Sr₄La₅C₁₈ (P4/mmm, No. 123) by DFT-r2SCAN -> elastic shear modulus 32 GPa, modulus of elasticity 84 GPa
LaNi₂Al₅ (Immm, No. 71) by DFT-r2SCAN -> elastic shear modulus 67 GPa, modulus of elasticity 165 GPa
CuMgGe₂O₆ (C2/c, No. 15) by DFT-r2SCAN -> elastic shear modulus 37.2 GPa, modulus of elasticity 100 GPa, Poisson ratio (ν) 0.35, mass density 4.96 g/cm3, B 96.5 GPa, universal anisotropy 11
Ni₅AsTe₂ (I4/mmm, No. 139) by r²SCAN+rVV10 -> elastic shear modulus 27.0 GPa, modulus of elasticity 67.3 GPa, Poisson ratio (ν) 0.24, mass density 8.03 g/cm3, B 43.7 GPa, universal anisotropy 2.4
Mg₃Ag (Pm3̄m, No. 221) by DFT-PBEsol -> elastic shear modulus 16 GPa, modulus of elasticity 44 GPa
La₁₆MoPd₁₅Sb₃₂ (I4̄2m, No. 121) by r²SCAN+rVV10 -> elastic shear modulus 31 GPa, modulus of elasticity 82 GPa
FeSc₂AlO₆ (P6̄m2, No. 187) by r²SCAN+U -> elastic shear modulus 94 GPa, modulus of elasticity 245 GPa
La₆Sb₃Se₂S (C2/m, No. 12) by r²SCAN+rVV10 -> elastic shear modulus 36.9 GPa, modulus of elasticity 93.5 GPa, Poisson ratio (ν) 0.27, mass density 6.22 g/cm3, B 66.6 GPa, universal anisotropy 1.8
Pd₂CuSn₄ (R3̄m, No. 166) by DFT-r2SCAN -> elastic shear modulus 30.5 GPa, modulus of elasticity 82.4 GPa, Poisson ratio (ν) 0.35, mass density 8.58 g/cm3, B 92.6 GPa, universal anisotropy 0.43
BaPr₂Cu₂ (Cmmm, No. 65) by r²SCAN+rVV10 -> elastic shear modulus 10 GPa, modulus of elasticity 26 GPa
AcIr (Cmcm, No. 63) by DFT-r2SCAN -> elastic shear modulus 24 GPa, modulus of elasticity 65 GPa
Sc₈C₃N (R3̄m, No. 166) by DFT-r2SCAN -> elastic shear modulus 58.7 GPa, modulus of elasticity 146 GPa, Poisson ratio (ν) 0.24, mass density 3.30 g/cm3, B 92.1 GPa, universal anisotropy 1.4
Cd₃Te₂Se (Imm2, No. 44) by r²SCAN+rVV10 -> elastic shear modulus 14 GPa, modulus of elasticity 38 GPa
NaCuHfSe₃ (Pnma, No. 62) by DFT-r2SCAN -> elastic shear modulus 19 GPa, modulus of elasticity 48 GPa
DyCuAl (P6̄2m, No. 189) by DFT-r2SCAN -> elastic shear modulus 44.3 GPa, modulus of elasticity 114 GPa, Poisson ratio (ν) 0.29, mass density 7.45 g/cm3, B 89.9 GPa, universal anisotropy 0.88
Cu₂CdSiTeS₃ (Pmn2₁, No. 31) by DFT-r2SCAN -> elastic shear modulus 27 GPa, modulus of elasticity 71 GPa
AgMg2GaSe4 (Pmn21) by DFT-r2SCAN -> elastic shear modulus 17 GPa, modulus of elasticity 47 GPa
Bi6GaNb3O18 (P1) by DFT-r2SCAN -> elastic shear modulus 47.5 GPa, modulus of elasticity 118 GPa, Poisson ratio (ν) 0.24, mass density 8.24 g/cm3, B 74.6 GPa, universal anisotropy 0.72
RhGeTe3 (R-3) by r²SCAN+rVV10 -> elastic shear modulus 20.1 GPa, modulus of elasticity 51.1 GPa, Poisson ratio (ν) 0.27, mass density 6.92 g/cm3, B 27.0 GPa, universal anisotropy 4.9
NiWO₄ (P2₁/c, No. 14) by r²SCAN+U -> elastic shear modulus 95.4 GPa, modulus of elasticity 245 GPa, Poisson ratio (ν) 0.28, mass density 7.77 g/cm3, B 188 GPa, universal anisotropy 1.6; vs experimental value: NiWO4 (monoclinic wolframite, P2/c): bulk modulus = 137 GPa (powder, high-pressure synchrotron XRD)
Ag₂V₂O₇ (C2/m, No. 12) by DFT-r2SCAN -> elastic shear modulus 21.8 GPa, modulus of elasticity 56.8 GPa, Poisson ratio (ν) 0.30, mass density 4.41 g/cm3, B 29.4 GPa, universal anisotropy 6.8
Zr₃RhPtAuZn₃ (P6̄, No. 174) by DFT-r2SCAN -> elastic shear modulus 55.3 GPa, modulus of elasticity 148 GPa, Poisson ratio (ν) 0.34, mass density 10.2 g/cm3, B 148 GPa, universal anisotropy 0.44
Sr2YSbO6 (Fm-3m) by DFT-r2SCAN -> elastic shear modulus 73.3 GPa, modulus of elasticity 189 GPa, Poisson ratio (ν) 0.29, mass density 5.58 g/cm3, B 147 GPa, universal anisotropy 0.84
Y₂ZnAs (Amm2, No. 38) by DFT-r2SCAN -> elastic shear modulus 51.7 GPa, modulus of elasticity 127 GPa, Poisson ratio (ν) 0.23, mass density 5.80 g/cm3, B 78.5 GPa, universal anisotropy 0.54
LaSnOSe2 (P4/nmm) by r²SCAN+rVV10 -> elastic shear modulus 22.8 GPa, modulus of elasticity 59.2 GPa, Poisson ratio (ν) 0.30, mass density 6.07 g/cm3, B 35.7 GPa, universal anisotropy 3.9
K₂Sb₄S₇ (C2/c, No. 15) by r²SCAN+rVV10 -> elastic shear modulus 11.5 GPa, modulus of elasticity 29.6 GPa, Poisson ratio (ν) 0.28, mass density 3.75 g/cm3, B 22.1 GPa, universal anisotropy 0.78
Sc₄Mg₃Ni (P4/mmm, No. 123) by DFT-r2SCAN -> elastic shear modulus 30.4 GPa, modulus of elasticity 77.7 GPa, Poisson ratio (ν) 0.28, mass density 3.01 g/cm3, B 58.0 GPa, universal anisotropy 2.0
BaMg₁₃ (Fm3̄c, No. 226) by DFT-r2SCAN -> elastic shear modulus 25.5 GPa, modulus of elasticity 61.0 GPa, Poisson ratio (ν) 0.20, mass density 2.06 g/cm3, B 33.6 GPa, universal anisotropy 0.24
LaAgCdAs₂ (P3m1, No. 156) by r²SCAN+rVV10 -> elastic shear modulus 30.2 GPa, modulus of elasticity 79.6 GPa
Cu2ZnSi (R-3m) by DFT-r2SCAN -> elastic shear modulus 41.4 GPa, modulus of elasticity 113 GPa, Poisson ratio (ν) 0.36, mass density 7.38 g/cm3, B 132 GPa, universal anisotropy 1.6
Sc₂O₂(SeO₃) (P2₁/c, No. 14) by DFT-r2SCAN -> elastic shear modulus 52.5 GPa, modulus of elasticity 133 GPa, Poisson ratio (ν) 0.26, mass density 3.84 g/cm3, B 91.2 GPa, universal anisotropy 0.24
MnBe2 (P63/mmc) by DFT-r2SCAN -> elastic shear modulus 154 GPa, modulus of elasticity 309 GPa, Poisson ratio (ν) 0.00, mass density 4.32 g/cm3, B 104 GPa, universal anisotropy 0.00; vs experimental value: density = 4.494 g/cm³ (X-ray density)